First-principles data

| compound | symmetry | expt. | theory | result |
|---|---|---|---|---|
| Ti2Zn5Si | Pbam | - | r2SCAN | E_hull 0.0 meV/atom; cohesive energy 3.01 eV per atom; electronic density of states at the Fermi level N(EF) 0.37 per eV per atom; γ_band 6.96 mJ/(mol K²); mass per unit volume 6.56 g/cm3 |
| BaCu₂Ga | Pmmn | - | r2SCAN | E_hull 19 meV/atom; cohesive energy 3.40 eV per atom; electronic density of states at the Fermi level N(EF) 0.48 per eV per atom; γ_band 4.56 mJ/(mol K²); mass per unit volume 6.19 g/cm3 |
| La5Ga2Sn | I4/mcm | - | r2SCAN | E_hull 0.0 meV/atom; cohesive energy 4.23 eV per atom; electronic density of states at the Fermi level N(EF) 0.63 per eV per atom; γ_band 11.84 mJ/(mol K²); mass per unit volume 6.32 g/cm3; spin-orbit-corrected formation energy per atom -0.660 eV per atom |
| FePtAl | Cmcm | - | r2SCAN | E_hull 84 meV/atom; cohesive energy 5.30 eV per atom; electronic density of states at the Fermi level N(EF) 0.37 per eV per atom; γ_band 2.64 mJ/(mol K²); mass per unit volume 11.27 g/cm3; spin-orbit-corrected formation energy per atom -0.640 eV per atom |
| Cu₄Al | P2₁3 | - | r2SCAN | E_hull 39 meV/atom; cohesive energy 3.96 eV per atom; electronic density of states at the Fermi level N(EF) 0.26 per eV per atom; γ_band 3.10 mJ/(mol K²); mass per unit volume 7.66 g/cm3 |
| Y₂Ge₉ | Pmmn | - | r2SCAN | E_hull 115 meV/atom; cohesive energy 4.18 eV per atom; electronic density of states at the Fermi level N(EF) 0.28 per eV per atom; γ_band 7.4 mJ/(mol K²); mass per unit volume 6.05 g/cm3 |
| NbB₂ | I4₁/amd | NbB2 (P6/mmm): cohesive energy = 480.3 kcal/mol (derived from the formation enthalpy), Sommerfeld coefficient = 2.22 mJ/(mol K²) (roughly, below 10 K, by relaxation calorimetry, on a polycrystal); NbB2 (hexagonal, P6/mmm): density = 6.98 g/cm³ | r2SCAN | E_hull 19 meV/atom; cohesive energy 7.01 eV per atom; electronic density of states at the Fermi level N(EF) 0.33 per eV per atom; γ_band 2.37 mJ/(mol K²); mass per unit volume 6.88 g/cm3 |
| VMoB₂ | Pmc2₁ | - | r2SCAN | E_hull 17 meV/atom; cohesive energy 6.39 eV per atom; electronic density of states at the Fermi level N(EF) 0.48 per eV per atom; γ_band 4.52 mJ/(mol K²); mass per unit volume 7.23 g/cm3 |
| Ra₂Mn₃Bi₂O₂ | I4/mmm | - | r2SCAN | E_hull 54 meV/atom; cohesive energy 3.82 eV per atom; electronic density of states at the Fermi level N(EF) 0.02 per eV per atom; γ_band 0.54 mJ/(mol K²); mass per unit volume 8.19 g/cm3; spin-orbit-corrected formation energy per atom -1.267 eV per atom |
| Cu2Au5Al2 | P1 | - | r2SCAN | E_hull 39 meV/atom; cohesive energy 3.77 eV per atom; electronic density of states at the Fermi level N(EF) 0.27 per eV per atom; γ_band 5.67 mJ/(mol K²); mass per unit volume 13.79 g/cm3; spin-orbit-corrected formation energy per atom -0.217 eV per atom |
| Ta3FeRu2 | P4/mmm | - | r2SCAN | E_hull 32 meV/atom; cohesive energy 7.14 eV per atom; electronic density of states at the Fermi level N(EF) 0.53 per eV per atom; γ_band 7.56 mJ/(mol K²); mass per unit volume 14.45 g/cm3; spin-orbit-corrected formation energy per atom -0.303 eV per atom |
| ScTa₃C₄ | Cmmm | - | r2SCAN | E_hull 0.0 meV/atom; cohesive energy 8.10 eV per atom; electronic density of states at the Fermi level N(EF) 0.26 per eV per atom; γ_band 4.88 mJ/(mol K²); mass per unit volume 11.66 g/cm3; spin-orbit-corrected formation energy per atom -0.802 eV per atom |
| Sc₆Mg₇ | R3̄m | - | r2SCAN | E_hull 75 meV/atom; cohesive energy 2.74 eV per atom; electronic density of states at the Fermi level N(EF) 1.18 per eV per atom; γ_band 36.0 mJ/(mol K²); mass per unit volume 2.37 g/cm3 |
| Sc₃MnGa₃Ge₂ | P6̄2m | - | r2SCAN | E_hull 25 meV/atom; cohesive energy 4.14 eV per atom; electronic density of states at the Fermi level N(EF) 0.52 per eV per atom; γ_band 10.98 mJ/(mol K²); mass per unit volume 5.79 g/cm3 |
| HfNi₉Ga₂ | P4/mmm | - | r2SCAN | E_hull 4 meV/atom; cohesive energy 4.84 eV per atom; electronic density of states at the Fermi level N(EF) 0.60 per eV per atom; γ_band 16.9 mJ/(mol K²); mass per unit volume 10.12 g/cm3; spin-orbit-corrected formation energy per atom -0.349 eV per atom |
| Y₃CoZn | P1̄ | - | r2SCAN | E_hull 71 meV/atom; cohesive energy 3.85 eV per atom; electronic density of states at the Fermi level N(EF) 0.71 per eV per atom; γ_band 8.35 mJ/(mol K²); mass per unit volume 5.38 g/cm3 |
| LaMgAg₂Au₄ | R3̄m | - | r2SCAN | E_hull 86 meV/atom; cohesive energy 3.60 eV per atom; electronic density of states at the Fermi level N(EF) 0.40 per eV per atom; γ_band 7.52 mJ/(mol K²); mass per unit volume 11.89 g/cm3; spin-orbit-corrected formation energy per atom -0.460 eV per atom |
| Ca₂Au₃InAl₄ | P4̄m2 | - | r2SCAN | E_hull 45 meV/atom; cohesive energy 3.73 eV per atom; electronic density of states at the Fermi level N(EF) 0.41 per eV per atom; γ_band 9.7 mJ/(mol K²); mass per unit volume 7.16 g/cm3; spin-orbit-corrected formation energy per atom -0.632 eV per atom |
| ScTi2GaC | P4/mmm | - | r2SCAN | E_hull 72 meV/atom; cohesive energy 5.47 eV per atom; electronic density of states at the Fermi level N(EF) 0.56 per eV per atom; γ_band 6.60 mJ/(mol K²); mass per unit volume 4.82 g/cm3 |
| Rh₅Ga₂P | Pbam | - | r2SCAN | E_hull 28 meV/atom; cohesive energy 5.19 eV per atom; electronic density of states at the Fermi level N(EF) 0.58 per eV per atom; γ_band 10.88 mJ/(mol K²); mass per unit volume 10.5 g/cm3 |
| YIn₂GeTe₄ | P2/m | - | r2SCAN+rVV10 | E_hull 135 meV/atom; cohesive energy 3.60 eV per atom; electronic density of states at the Fermi level N(EF) 0.37 per eV per atom; γ_band 7.04 mJ/(mol K²); mass per unit volume 6.16 g/cm3; spin-orbit-corrected formation energy per atom -0.625 eV per atom |
| EuPd2 | Fd-3m | - | r2SCAN | E_hull 0.0 meV/atom; cohesive energy 4.21 eV per atom; electronic density of states at the Fermi level N(EF) 0.62 per eV per atom; γ_band 4.38 mJ/(mol K²); mass per unit volume 10.36 g/cm3 |
| Mg₄Ag₃ | I4/mmm | - | r2SCAN | E_hull 2 meV/atom; cohesive energy 2.39 eV per atom; electronic density of states at the Fermi level N(EF) 0.27 per eV per atom; γ_band 4.41 mJ/(mol K²); mass per unit volume 5.36 g/cm3 |
| KTi₂Se₄ | P2/m | - | r2SCAN+rVV10 | E_hull 4 meV/atom; cohesive energy 4.49 eV per atom; electronic density of states at the Fermi level N(EF) 0.47 per eV per atom; γ_band 7.70 mJ/(mol K²); mass per unit volume 4.13 g/cm3 |
| Sr₂Mg₃Au₆ | R3̄c | - | r2SCAN | E_hull 41 meV/atom; cohesive energy 3.32 eV per atom; electronic density of states at the Fermi level N(EF) 0.35 per eV per atom; γ_band 9.2 mJ/(mol K²); mass per unit volume 9.75 g/cm3; spin-orbit-corrected formation energy per atom -0.663 eV per atom |
| MnAuSn₂ | P3̄m1 | - | r2SCAN | E_hull 84 meV/atom; cohesive energy 3.40 eV per atom; electronic density of states at the Fermi level N(EF) 0.36 per eV per atom; γ_band 3.36 mJ/(mol K²); mass per unit volume 9.26 g/cm3; spin-orbit-corrected formation energy per atom -0.121 eV per atom |
| Sc₆PdIn₅ | Cmmm | - | r2SCAN | E_hull 60 meV/atom; cohesive energy 3.93 eV per atom; electronic density of states at the Fermi level N(EF) 0.71 per eV per atom; γ_band 19.9 mJ/(mol K²); mass per unit volume 6.12 g/cm3 |
| Sc2Cr2C3 | C2/m | - | r2SCAN | E_hull 0.0 meV/atom; cohesive energy 5.85 eV per atom; electronic density of states at the Fermi level N(EF) 0.29 per eV per atom; γ_band 4.76 mJ/(mol K²); mass per unit volume 4.60 g/cm3 |
| NiPd₈Ag₂ | C2/m | - | r2SCAN | E_hull 23 meV/atom; cohesive energy 3.94 eV per atom; electronic density of states at the Fermi level N(EF) 0.83 per eV per atom; γ_band 21.4 mJ/(mol K²); mass per unit volume 11.29 g/cm3 |
| Y₂Ni₄ZnAs₃ | P4̄m2 | - | r2SCAN | E_hull 48 meV/atom; cohesive energy 4.52 eV per atom; electronic density of states at the Fermi level N(EF) 0.44 per eV per atom; γ_band 10.5 mJ/(mol K²); mass per unit volume 7.51 g/cm3 |
| BaAg₄In₄ | P4₂/nmc | - | r2SCAN | E_hull 60 meV/atom; cohesive energy 2.79 eV per atom; electronic density of states at the Fermi level N(EF) 0.41 per eV per atom; γ_band 8.64 mJ/(mol K²); mass per unit volume 7.72 g/cm3 |
| Ba2Sr3Si4 | P21/c | - | r2SCAN | E_hull 27 meV/atom; cohesive energy 3.62 eV per atom; electronic density of states at the Fermi level N(EF) 0.49 per eV per atom; γ_band 10.53 mJ/(mol K²); mass per unit volume 3.68 g/cm3 |